Computed values

crystal & symmetry & system & theory & remark & result & experiment \\
\hline
Co2SiO4 & Fd-3m & - & r2SCAN+U & - & current spin polarization along the optimal direction 0.0 %; maximum altermagnetic splitting ΔE_max 0.00 eV; average altermagnetic (AM) splitting of opposite-spin bands 0.000 eV & - \\
BaBeS2 & C2/c, #15 & - & r2SCAN+rVV10 & - & ρ 3.93 g/cm³; energy relative to competing phases 40 meV/atom; cohesive energy of the solid 4.87 eV/atom & - \\
columbite-type ZrTi2O6 & - & - & HSE06 & - & computed smallest valence-to-conduction band separation at the same k-point 4.86 eV & - \\
YIr2C & R-3m, #166 & - & the learned potential PET-MAD, at its own relaxed structure and not DFT's & - & mean atomic volume of the MLFF-optimized structure 18.77 Å³ per atom; ML-potential energy of formation for structures optimised with the same potential 0.371 eV/atom; machine-learned force field energy above the hull of competing phases at MLFF-optimised geometries 1034 meV/atom & - \\
Ru3As2P4 & Pnnm & - & r²SCAN & - & modulus of rigidity (G) 139 GPa; elastic modulus 334 GPa & - \\
Cs4NaNi3O8 & Amm2 & - & r²SCAN & - & max. atomic moment 0.93 Bohr magnetons; saturation magnetisation μ_0M_s 0.00 T & - \\
MoTc3 & Pm-3m, #221 & - & r²SCAN & - & magnetic moment 0.00 μB per atom & - \\
KLiS & P4/nmm & - & PBEsol & - & computed lowest direct bandgap 3.177 eV & - \\
GdCo5 & P6/mmm & - & r²SCAN & - & max. atomic moment 7.30 Bohr magnetons; saturation magnetisation μ_0M_s 0.10 T; modulus of the electron spin polarization P(E_F) 80 %; lowest energy among non-FM spin configurations, referenced to FM -63 meV per magnetic atom & saturation magnetisation = 0.363 T (CaCu5 type) \\
SrSb3 & Fm-3m, #225 & - & PBEsol & - & average volume per atom 29.1 Å³ per atom & - \\
ScNiSn & Pnma, #62 & - & r²SCAN & - & ρ 6.84 g/cm³; energy relative to competing phases -21 meV/atom; cohesive energy of the solid 4.63 eV/atom; DOS at E_F 0.44 per eV per atom & - \\
ordered Ga0.5Al0.5Te & P3m1, #156 & two-dimensional crystal, 2L & PBE+D3(BJ) & - & cleavage energy E_cl 0.29 J/m² & - \\
MoS2 & - & sheet & HSEsol & - & computed lowest direct bandgap 2.243 eV & - \\
Cs2RbHgF5 & P4mm & - & r²SCAN & - & average volume per atom 23.2 Å³ per atom & - \\
Sc(SCN)Cl2 & P-1 & - & r2SCAN+D4 & - & average volume per atom 23.2 Å³ per atom & - \\
NaYSnF6 & P3, #143 & - & r²SCAN & - & ρ 4.82 g/cm³; cohesive energy of the solid 4.95 eV/atom & - \\
lonsdaleite elemental silicon & - & -3% equibiaxial strain in (10-10) & modified Tersoff (force field) & - & strain energy per atom 26.53 meV/atom; avg. in-plane stress (+ = tension) -7.322 GPa & - \\
SrZn2Sb2 & P-3m1, #164 & +4.5% equibiaxial strain in (0001) & PBE & - & average volume per atom 29.5 Å³ per atom & unstrained SrZn2Sb2 (P-3m1): volume = 27.06 Å³/atom (diffraction) \\
Li2H & R-3m, #166 & - & rev-vdW-DF2 & - & computed band gap E_g 0.00 eV & - \\
ZrSBr & Pmmn, #59 & - & r²SCAN & - & ρ 4.40 g/cm³; energy relative to competing phases -3 meV/atom; cohesive energy of the solid 5.09 eV/atom; DOS at E_F 0.36 per eV per atom & - \\
MgSn3O4 & Pmm2, #25 & two-dimensional crystal, 2L & rev-vdW-DF2 & - & cleavage energy E_cl 0.34 J/m² & - \\
tychite (Na6Mg2(CO3)4(SO4)) & - & - & r²SCAN & - & highest value of the Brillouin figure n⁷p²/(ρv) 35.5 10⁻⁹ m² s/kg; pressure coefficient of the mean refractive index 3.50 10⁻³ per GPa; stress-optical constant C_max 3.2 per TPa; maximum acousto-optical figure of merit n⁶p²/(ρv³) for longitudinal sound waves 0.55 10⁻¹⁵ s³/kg & - \\
Ba3CuO2F4 & P21/m, #11 & - & r2SCAN+rVV10 & - & ρ 5.09 g/cm³; energy relative to competing phases 141 meV/atom; cohesive energy of the solid 5.16 eV/atom & - \\
Hf2TaC3 & P-3m1 & - & PBEsol & - & electronic density of states near the Fermi level (within about 0.2 eV) 0.234 states/eV per atom; Hill shear modulus 213.7 GPa; E_VRH 511.4 GPa; elastic constant C11 557.2 GPa; elastic constant C12 132.7 GPa; elastic constant C13 152.8 GPa & - \\
NaSrSe2 & R-3m, #166 & without spin polarization & r²SCAN & - & formation enthalpy -1.43 eV/atom & - \\
Y2CF2 & P-3m1 & - & r2SCAN+D4 & - & formation enthalpy -2.73 eV/atom & - \\
CsKTe3 & Cmc21, #36 & - & r2SCAN+rVV10 & the crystal is unstable & energy release (−ΔE) on reactive uptake of O2 4.15 eV per molecule & - \\
yttrium dititanate & P21, #4 & - & PBE0 & - & average volume per atom 11.6 Å³ per atom & Y2Ti2O7 (Fd-3m): volume = 11.70 Å³/atom (293 K, diffraction) \\
NaAlTe2 & R-3m, #166 & - & r2SCAN+rVV10 & - & magnetic moment 0.00 μB per atom & - \\
NiSiP4 & P21/c & - & r²SCAN & - & formation enthalpy -0.29 eV/atom & - \\
Nb2GaC MAX phase & P63/mmc & - & r2SCAN, from the optical spectrum & - & ω_p,intra 4.57 eV & - \\
delafossite copper indium oxide & - & external pressure of 3 GPa & PBE & - & average volume per atom 13.9 Å³ per atom & CuInO2 (R-3m) at ambient pressure: volume = 13.60 Å³/atom (diffraction) \\